Computed values

As measured, PbZr0.4Ti0.6O3 (alloy, P4mm) has a refractive index of 2.5 (film, at 800 nm, ellipsometry).
Q: What does r²SCAN give for the lead zirconium titanium oxide Pb5Zr2Ti3O15 in Pmm2, orthorhombic?
A: The refractive index na (E ∥ a) is 2.427, the nb is 2.438 and the refractive index for polarisation parallel to the c-axis is 2.366.

In experiments on CdSe0.25S0.75 (alloy, P63mc), the refractive index is 2.32 (film, transmission).
Q: What does r²SCAN give for Cd4SeS3 in Pmn21?
A: The refractive index na (E ∥ a) is 2.366, the nb is 2.367 and the refractive index for polarisation parallel to the c-axis is 2.385.